* Cu3Al (Pm-3n): DFT (PBEsol) electron-phonon coupling constant λ 0.347, electron mean free path (EMFP) at room temperature 10.48 nm
* B2 RuAl (Pm-3m): r2SCAN meta-GGA electron-phonon coupling constant λ 0.389, electron mean free path (EMFP) at room temperature 8.747 nm
* fcc Ir (Fm-3m), +3.6% shear strain between [001] and [110]: r2SCAN meta-GGA electron-phonon coupling constant λ 0.450, electron mean free path (EMFP) at room temperature 8.131 nm [experiment: unstrained Ir (Fm-3m): electron–phonon coupling constant 0.33 (by McMillan's formula, from Tc and Debye temperature, assuming mu* = 0.13)]
* hexagonal BaAu2 (P6/mmm, hexagonal), -0.5% biaxial strain in the (10-10) plane: DFT (PBEsol) electron-phonon coupling constant λ 0.309, electron mean free path (EMFP) at room temperature 12.49 nm
* cubic InTe (Fm-3m, cubic), at 4 GPa: r2SCAN meta-GGA electron-phonon coupling constant λ 0.572, electron mean free path (EMFP) at room temperature 8.001 nm [experiment: InTe (cubic rocksalt, Fm-3m) at ambient pressure: electron–phonon coupling constant 0.63 (by McMillan's formula, specific heat with McMillan formula)]
* orthorhombic PtCu3 (Pmmm, orthorhombic): DFT (PBEsol) electron-phonon coupling constant λ 0.120, electron mean free path (EMFP) at room temperature 30.67 nm
* B2 ScAg (Pm-3m), at 10 GPa: DFT (PBEsol) electron-phonon coupling constant λ 0.385, electron mean free path (EMFP) at room temperature 4.918 nm
* bcc Ta: DFT (PBEsol) electron-phonon coupling constant λ 0.943, electron mean free path (EMFP) at room temperature 3.702 nm [experiment: electron–phonon coupling constant 0.69 (empirical, from tunnelling or Tc measurements)]
* A15 Ta3Sb: r2SCAN meta-GGA (remark: doubtful) electron-phonon coupling constant λ 0.362, electron mean free path (EMFP) at room temperature 5.870 nm
* orthorhombic ScGe (Cmcm, orthorhombic): DFT (PBEsol) electron-phonon coupling constant λ 0.243, electron mean free path (EMFP) at room temperature 8.719 nm
* B2 SrCd: DFT (PBEsol) electron-phonon coupling constant λ 0.346, electron mean free path (EMFP) at room temperature 7.901 nm
* cubic ZrLi (Pm-3m, cubic): DFT (PBEsol) electron-phonon coupling constant λ 0.595, electron mean free path (EMFP) at room temperature 3.152 nm
* beta-LiAl (Fd-3m, cubic): DFT (PBEsol) electron-phonon coupling constant λ 0.280, electron mean free path (EMFP) at room temperature 12.31 nm
* Pd, +1.12% shear strain between [110] and [001]: DFT (PBEsol) electron-phonon coupling constant λ 0.347, electron mean free path (EMFP) at room temperature 7.561 nm
* L12 YAl3 (Pm-3m): DFT (PBEsol) electron-phonon coupling constant λ 0.257, electron mean free path (EMFP) at room temperature 18.00 nm
* AlB2-type TaB2, -3.6% uniaxial strain along [11-20], other dimensions held: DFT (PBEsol) electron-phonon coupling constant λ 0.782, electron mean free path (EMFP) at room temperature 7.468 nm
* damiaoite (PtIn2): DFT (PBEsol) electron-phonon coupling constant λ 0.312, electron mean free path (EMFP) at room temperature 17.69 nm
* cubic Ti3AlB (Pm-3m, cubic): DFT (PBEsol) electron-phonon coupling constant λ 0.392, electron mean free path (EMFP) at room temperature 3.141 nm
* body-centered cubic K: r2SCAN meta-GGA electron-phonon coupling constant λ 0.100, electron mean free path (EMFP) at room temperature 67.72 nm [experiment: electron–phonon coupling constant 0.13 (empirical, from tunnelling, Tc and specific heat)]
* rock-salt LaS (Fm-3m, cubic), at 0.5 GPa: DFT (PBEsol) electron-phonon coupling constant λ 0.346, electron mean free path (EMFP) at room temperature 8.201 nm
* Pt2GeSi (Pmm2), on the lattice of Ni2GeSi: DFT (PBEsol) electron-phonon coupling constant λ 0.126, electron mean free path (EMFP) at room temperature 40.26 nm
* C15 TaV2: DFT (PBEsol) electron-phonon coupling constant λ 0.867, electron mean free path (EMFP) at room temperature 1.633 nm
* NaTl-type LiZn: DFT (PBEsol) electron-phonon coupling constant λ 0.421, electron mean free path (EMFP) at room temperature 11.95 nm
* cubic WNbMo2 (Fm-3m, cubic): DFT (PBEsol) (remark: doubtful) electron-phonon coupling constant λ 0.271